{"formula": "CaPtSb", "sg": "Pnma", "case": "(001) surface, ending in Ca over PtSb", "xc": "r²SCAN", "displacement of surface calcium atoms away from the middle of the slab [angstrom]": -0.25}
{"formula": "U3Fe2Ge7", "sg": "Cmmm, No. 65", "xc": "r²SCAN", "number of 4s electrons per germanium atom in filled states": 1.3, "germanium 4s band centre (filled states only, Fermi level at zero) [eV]": -8.70, "number of 4p electrons per germanium atom in filled states": 2.6, "germanium 4p band centre (filled states only, Fermi level at zero) [eV]": -3.20}
{"formula": "Tl9GdSe6", "sg": "I4/m, No. 87", "xc": "r²SCAN+rVV10", "mean net atomic charge of Tl from Bader analysis [e]": 0.46, "mean net atomic charge of Gd from Bader analysis [e]": 1.82, "mean net atomic charge of Se from Bader analysis [e]": -1.00}
{"formula": "Ba3Sr3Pd4", "sg": "Amm2, No. 38", "xc": "r²SCAN", "reflectance trough wavelength [nm]": 670, "dip reflectance [%]": 45}
{"formula": "La2ZnSb4", "sg": "P-4m2", "xc": "HSE", "remark": "doubtful: it includes the strain energy of another functional's geometry", "E_f [eV atom⁻¹]": -0.94}
{"formula": "Y2Co2Se5", "sg": "P-4m2, No. 115", "xc": "r²SCAN+rVV10", "E_f [eV atom⁻¹]": -1.32}
{"formula": "glassy Al0.7Mg0.24Hf0.06Ox", "xc": "r²SCAN+rVV10", "remark": "a learned potential made the glass", "average Al Born effective charge Z* [e]": 2.71, "average Hf Born effective charge Z* [e]": 4.40, "average Mg Born effective charge Z* [e]": 2.03, "average O Born effective charge Z* [e]": -1.88}
{"formula": "SrPuO2(TeO3)2", "sg": "C2/m, No. 12", "xc": "r²SCAN+rVV10", "convex hull distance ΔE_hull [meV per atom]": 106, "cohesive energy per atom [eV atom⁻¹]": 4.90, "calculated density [g/cm^3]": 6.21, "DFT+SOC formation energy [eV atom⁻¹]": -2.134}
{"formula": "Nb3O5", "sg": "Cc, No. 9", "xc": "r²SCAN", "shear modulus [GPa]": 75.4, "Young's modulus (Y) [GPa]": 196, "Poisson ratio (ν)": 0.30, "calculated density [g/cm^3]": 6.28, "K [GPa]": 165, "universal anisotropy index (5G_V/GR + KV/KR − 6)": 0.66}
{"formula": "SrGaAlTe4", "sg": "P4/nbm, No. 125", "xc": "r²SCAN+rVV10", "single-axis rms displacement u_rms (Sr, 298 K) [angstrom]": 0.133, "single-axis rms displacement u_rms (Ga, 298 K) [angstrom]": 0.114, "single-axis rms displacement u_rms (Al, 298 K) [angstrom]": 0.113, "single-axis rms displacement u_rms (Te, 298 K) [angstrom]": 0.114}
{"formula": "NiCu5", "sg": "C2/m, No. 12", "xc": "r²SCAN", "ε1 at 633 nm": -12, "ε2 at 633 nm": 16}
{"formula": "ScPt4In3", "sg": "I4/mmm, No. 139", "xc": "r²SCAN", "Im ε_inter at ħω = 0.5 eV": 58, "Im ε_inter at ħω = 0.75 eV": 81, "Im ε_inter at ħω = 1 eV": 54, "Im ε_inter at ħω = 1.25 eV": 35, "Im ε_inter at ħω = 1.5 eV": 24, "Im ε_inter at ħω = 2 eV": 11}
{"formula": "TiV2Au", "sg": "Ama2, No. 40", "xc": "r²SCAN", "d ln μ/d ln V of the magnetic moment μ": 3.73, "K [GPa]": 148}
{"formula": "MgHgS2", "sg": "P3m1, No. 156", "xc": "r²SCAN", "coefficient of thermal expansion (CTE) in the a direction at 300 K [ppm/°C]": 5.2, "axial thermal expansivity (1/b)(db/dT) at 300 K [ppm/°C]": 5.2, "c-axis CTE at 300 K [ppm/°C]": 3.0}
{"formula": "Cu2SnS2Se", "sg": "Imm2, No. 44", "xc": "r²SCAN", "calculated density [g/cm^3]": 5.122, "average nearest-neighbor distance ⟨dNN⟩ [angstrom]": 2.345, "a [angstrom]": 3.942, "length of lattice vector b [angstrom]": 11.68, "lattice parameter c [angstrom]": 5.478, "⟨d⟩ from the Sn site to its 4 NNs [angstrom]": 2.520}
{"formula": "epsilon-Fe2O3", "xc": "r²SCAN+U shifted to the HSE06 gap", "direct-transition absorption onset at α = 1 × 10⁴ cm⁻¹ [eV]": 3.45, "calculated absorption onset relative to the band gap [eV]": 0.22, "direct-transition absorption onset at α = 10 × 10⁴ cm⁻¹ [eV]": 3.74, "linear absorption coefficient (direct transitions, 589 nm) [per μm]": 0.00, "photovoltaic efficiency limit of a 0.5 μm film from direct optical transitions [%]": 1.5}
{"formula": "Ni9BiSb2O3", "sg": "P-3m1, No. 164", "case": "+3.6% shear strain between [0001] and [1-100]", "xc": "r²SCAN", "electronic density of states near the Fermi level (within about 0.4 eV) [states/eV per atom]": 0.677, "E_strained − E_unstrained [meV per atom]": 1.432, "shear component of the stress tensor [GPa]": 0.954}
{"formula": "BaCuScS3", "sg": "Cmcm, No. 63", "case": "Cu_Ba center", "xc": "HSE", "charge-state transition level (0/1-) referenced to the VBM [eV]": 0.03, "charge-state transition level (0/1-) under the CBM [eV]": 1.74}
{"formula": "Ba2TaO3N", "sg": "Immm", "xc": "r²SCAN", "density-of-states mass of conduction electrons [m_0]": 1.1, "effective density of states in the conduction band at 300 K [per cm³]": 2.9e+19, "ΔE to next CB [eV]": 0.98, "effective mass of holes [m_0]": 0.41, "mh* (DOS) [m_0]": 1.4, "effective valence band density of states (300 K) [per cm³]": 4e+19}
{"formula": "C6N6Se3", "sg": "P21", "case": "at 2 GPa", "xc": "PET-OMat-S+D3(BJ) (machine-learned potential)", "atomic volume [Å³/atom]": 14.1, "measured": "C6N6Se3 (Pbca) at ambient pressure: volume 18.94 Å³/atom (200 K, diffraction)"}
{"formula": "ZnCm2TiO6", "sg": "P21/c, No. 14", "xc": "r²SCAN", "Ti quadrupolar coupling magnitude [MHz]": 6.55, "maximum titanium nuclear quadrupole resonance (NQR) frequency [MHz]": 1.28}
{"formula": "HfTe", "sg": "P-6m2, No. 187", "xc": "r²SCAN", "lightness in the CIE L*a*b* color space": 72, "colour parameter a*": 2, "yellowness (b*)": -2, "CIELAB chroma C*": 2}
{"formula": "Ca4RhAg", "sg": "C2/c", "case": "(11-1) surface, ending in Ca over Ca", "xc": "r²SCAN", "γ_surf [J m-2]": 0.68}
{"formula": "Sc2HfCo2", "sg": "C2/c, No. 15", "xc": "r²SCAN", "dNN(Co–Co) [angstrom]": 2.21, "Hf–Co nearest-neighbor distance [angstrom]": 2.50, "Sc–Co nearest-neighbor distance [angstrom]": 2.80}
{"formula": "Mg3AgAu2", "sg": "P4/mmm, No. 123", "xc": "r²SCAN", "450 nm reflectance [%]": 86, "550 nm reflectance [%]": 86, "633 nm reflectance [%]": 84, "650 nm reflectance [%]": 83}
{"formula": "BiPd3O6", "sg": "Cmmm, No. 65", "xc": "r²SCAN", "number of 6s electrons per bismuth atom in filled states": 1.8, "bismuth 6s band centre (filled states only, Fermi level at zero) [eV]": -9.55, "number of 6p electrons per bismuth atom in filled states": 1.3, "bismuth 6p band centre (filled states only, Fermi level at zero) [eV]": -4.90, "number of 4d electrons per palladium atom in filled states": 8.2, "palladium 4d band centre (filled states only, Fermi level at zero) [eV]": -3.65}
{"formula": "Sr6La3Cu3Ti3O20", "sg": "Cm, No. 8", "xc": "HSE", "largest sphere-integrated Cu moment magnitude [Bohr magnetons]": 1.00, "largest sphere-integrated O moment magnitude [Bohr magnetons]": 0.16}
{"formula": "Be3ZnSe4", "sg": "P-43m", "case": "+1.5% biaxial strain in the (110) plane, other dimensions held", "xc": "PBEsol+D3", "calculated energy band gap [eV]": 2.76}
{"formula": "TlMgTiBr6", "sg": "Cc, No. 9", "xc": "HSE", "largest sphere-integrated Ti moment magnitude [Bohr magnetons]": 0.87}
{"formula": "LaIn", "sg": "Cmcm, No. 63", "xc": "r²SCAN", "Im ε_inter at ħω = 3 eV": 7.6, "Im ε_inter at ħω = 5 eV": 9.0}
{"formula": "LuSF", "sg": "R-3m", "case": "electrons", "xc": "r²SCAN + SOC", "Seebeck coefficient (1e+18 cm⁻³ doping, 300 K) [μV K⁻¹]": -534, "Seebeck coefficient (1e+19 cm⁻³ doping, 300 K) [μV K⁻¹]": -338, "Seebeck coefficient (1e+20 cm⁻³ doping, 300 K) [μV K⁻¹]": -155, "Seebeck coefficient (1e+21 cm⁻³ doping, 300 K) [μV K⁻¹]": -43}
{"formula": "BaAg5Se4", "sg": "Immm, No. 71", "xc": "r²SCAN+rVV10", "mean net atomic charge of Ag from Bader analysis [e]": 0.30, "mean net atomic charge of Ba from Bader analysis [e]": 1.36, "mean net atomic charge of Se from Bader analysis [e]": -0.72}